{"compound": "Nb6Zn7", "space_group": "R-3m", "method": "DFT-r2SCAN", "heat of formation [eV/atom]": -0.20}
{"compound": "Ge1 Mg1 Rb2 Te4", "space_group": "I-42m", "system": "(100)-plane biaxial strain: +0.8%", "method": "DFT-PBEsol", "remark": "doubtful", "average ε∞": 6.965, "zero-frequency electronic refractive index (directional average)": 2.639}
{"compound": "Hf3SnN2", "space_group": "P63/mmc", "method": "DFT-r2SCAN", "N 2p electron count per atom (filled states)": 4.1, "barycentre of the filled part of the N 2p band referenced to the Fermi energy [eV]": -5.83}
{"compound": "cubic GeTe(110) grown on La2Hf2O7(110)", "method": "r2SCAN+rVV10", "W_sep [J/m^2]": 0.526, "shortest distance across the interface [angstrom]": 1.83, "interface dipole Δ [eV]": 1.18}
{"compound": "Bi2 Mg6 N1", "space_group": "Fm-3m", "method": "DFT-r2SCAN", "average volume per atom [Å³/atom]": 20.5}
{"compound": "Al1 Ni2 Y1", "space_group": "Pmmn", "method": "DFT-r2SCAN", "absorption cross section per unit volume of a small sphere in water from 400 to 700 nm [μm²/μm³]": 22, "absorption cross section per unit volume of a small sphere in water from 700 to 1350 nm [μm²/μm³]": 5.0}
{"compound": "Co1 Cu2 Ir1 Ni4", "space_group": "I4/mmm", "method": "PBEsol+DMFT", "maximum long-time d-shell magnetic moment in the paramagnetic phase [Bohr magnetons]": 0.911, "max. d-shell μ_inst [Bohr magnetons]": 1.657, "mass enhancement factor": 1.847}
{"compound": "monoclinic copper niobate", "space_group": "P2_1/c", "method": "DFT-r2SCAN", "linear pressure coefficient of Eg [meV/GPa]": -43.3, "theoretical bandgap volume deformation potential αV [eV]": 5.00, "theoretical change in the smallest direct energy gap per unit volumetric strain [eV]": 4.84, "volume dependence of the magnetic moment, ∂ln m/∂ln V": 0.07, "bulk modulus (K) [GPa]": 116}
{"compound": "HoAgSn", "space_group": "P63mc", "method": "DFT-HSE06", "carrier concentration n = p in the undoped material at 300 K [cm^-3]": 4.1e+20, "carrier concentration n = p in the undoped material at 600 K [cm^-3]": 4.2e+20, "carrier concentration n = p in the undoped material at 900 K [cm^-3]": 4.6e+20}
{"compound": "Al3 As5 Ga1 In1", "space_group": "Imm2", "method": "DFT-HSE06", "theoretical direct band gap [eV]": 1.864}
{"compound": "Ag1 Cr2 Fe1 O8", "space_group": "P-3m1", "method": "r2SCAN+U", "remark": "has imaginary modes", "minimum phonon frequency (negative if imaginary) [cm^-1]": -80, "maximum phonon wavenumber [cm^-1]": 1036}
{"compound": "Pt2B(10-10) grown on ZnSe(110), coincidence cell 2", "method": "r2SCAN+rVV10", "remark": "this method failed a lab check: work of separation", "W_sep [J/m^2]": 1.20}
{"compound": "SrAg2SiSTe3", "space_group": "Cm", "system": "on the lattice of BaAg2SiSTe3", "method": "DFT-r2SCAN", "remark": "without LO-TO splitting", "highest optical phonon frequency at Γ [cm^-1]": 492}
{"compound": "sarcopside-type trimagnesium phosphate", "method": "DFT-r2SCAN", "energy above the convex hull [meV per atom]": 0.0, "energy of cohesion [eV/atom]": 5.52, "mass per unit volume [g/cm3]": 3.06, "experiment": "density 2.74 g/cm³ (monoclinic)"}
{"compound": "Ga1 Ni2 P1", "space_group": "P2_1/c", "method": "DFT-r2SCAN", "electric field gradient (EFG) Vzz at gallium nuclei [×10²¹ V/m²]": 5.32, "Ga quadrupolar asymmetry parameter ηQ": 0.68, "size of the Ga NMR quadrupolar coupling CQ [MHz]": 22.0, "highest Ga NQR frequency [MHz]": 11.8, "electric field gradient (EFG) Vzz at phosphorus nuclei [×10²¹ V/m²]": -3.28, "P quadrupolar asymmetry parameter ηQ": 0.22}
{"compound": "catangasite (CTGS)", "method": "r2SCAN+D3", "low-frequency dielectric constant": 24.0, "experiment": "static permittivity 19.7 (in the basal plane, 4.2 K)"}
{"compound": "I-42d AgGaS2(103) on I-42d AgGaSe2(103)", "method": "r2SCAN+rVV10 with dielectric-dependent hybrid r2SCAN band edges", "remark": "not checked against measurements", "ΔEv (AgGaS2 relative to AgGaSe2) [eV]": -0.51, "ΔEc (AgGaS2 relative to AgGaSe2) [eV]": 0.53}
{"compound": "In2 Rh1 S4", "space_group": "Imma", "system": "T = 300 K", "method": "DFT-r2SCAN", "50% thermal conductivity accumulation frequency [cm^-1]": 36, "90% thermal conductivity accumulation frequency [cm^-1]": 125}
{"compound": "gamma-Fe2WO6", "method": "r2SCAN+U", "volume dependence of the magnetic moment, ∂ln m/∂ln V": 0.08, "bulk modulus (K) [GPa]": 206}
{"compound": "PuRh3", "space_group": "Pm-3m", "method": "DFT-r2SCAN", "total DOS at the Fermi energy calculated with SOC [per eV per atom]": 0.88}
{"compound": "Co3 Cu1 Nb1 Ta1", "space_group": "R3m", "method": "DFT (LDA)", "density of electronic states g(E) within roughly 0.4 eV on either side of the Fermi level [states/eV per atom]": 1.355}
{"compound": "B1 F1 Se1", "space_group": "C2/m", "method": "r2SCAN+rVV10", "electric field gradient (EFG) Vzz at fluorine nuclei [×10²¹ V/m²]": 14.6, "F quadrupolar asymmetry parameter ηQ": 0.03}
{"compound": "Mg3 O4 V1", "space_group": "P2/c", "system": "(100)-plane biaxial strain: -1.2%", "method": "evGW0@r2SCAN", "theoretical direct band gap [eV]": 3.524}
{"compound": "Cd1 F6 In1 Rb1", "space_group": "Imma", "method": "DFT-r2SCAN", "average QTAIM atomic volume of Rb [Å^3]": 31.4, "average QTAIM atomic volume of Cd [Å^3]": 14.5, "average QTAIM atomic volume of In [Å^3]": 11.1, "average QTAIM atomic volume of F [Å^3]": 17.2}
{"compound": "Ag1 Au1 La1 Zn1", "space_group": "R3m", "method": "DFT-r2SCAN", "ρ(300 K) [μΩ·cm]": 49.8}
{"compound": "Zn(NO3)2·2H2O", "space_group": "P2_1/c", "method": "r2SCAN+rVV10", "heat of formation [eV/atom]": -0.83, "experiment": "formation enthalpy -265.36 kcal/mol for Zn(NO3)2(H2O)2 (298.15 K)"}
{"compound": "Ca1 Cu2 S4 Sn1", "space_group": "I-42m", "method": "DFT-r2SCAN", "Pugh's ratio B/G": 4.31, "vl [km s⁻¹]": 4.60, "sound velocity vT (shear mode) [km s⁻¹]": 1.94, "vm [km s⁻¹]": 2.19, "θ_Debye [K]": 232, "minimum lattice thermal conductivity [W/(m·K)]": 0.60}
{"compound": "F2 Mn1 O1", "space_group": "P2_1/c", "method": "r2SCAN+U", "elastic stiffness C46 [GPa]": -7.4}
{"compound": "C9H4S4", "space_group": "C2/c", "method": "r2SCAN+rVV10", "electron band mass [m₀]": 5.20}
{"compound": "Fe5 Rh3", "space_group": "Cmmm", "method": "DFT-r2SCAN", "remark": "metallic, and in good metals electrons carry most of the heat", "Pugh's ratio B/G": 1.99, "vl [km s⁻¹]": 6.12, "sound velocity vT (shear mode) [km s⁻¹]": 3.36, "vm [km s⁻¹]": 3.74, "θ_Debye [K]": 473, "minimum lattice thermal conductivity [W/(m·K)]": 1.3}
{"compound": "Ca4 Pt1", "space_group": "Pm-3m", "method": "DFT-r2SCAN", "absorption cross section per unit volume of a small sphere in water from 400 to 700 nm [μm²/μm³]": 56, "absorption cross section per unit volume of a small sphere in water from 700 to 1350 nm [μm²/μm³]": 5.5}
{"compound": "LaNbNi2Sn2", "space_group": "Pmn21", "method": "DFT-r2SCAN", "electron DOS effective mass [m₀]": 2.1, "NC (300 K) [cm^-3]": 7.4e+19, "spacing of the two lowest CBs [eV]": 0.00, "valence-band hole effective mass [m₀]": 1.1, "hole density-of-states effective mass [m₀]": 3.1, "VB effective density of states at 300 K [cm^-3]": 1.4e+20}